We ran r2SCAN+SOC on molybdenum monoboride [Pnma] and found that its atomic volume is 10.3 Å3/atom. Experimentally, MoB (I41/amd) has a volume of 10.23 Å³/atom (diffraction).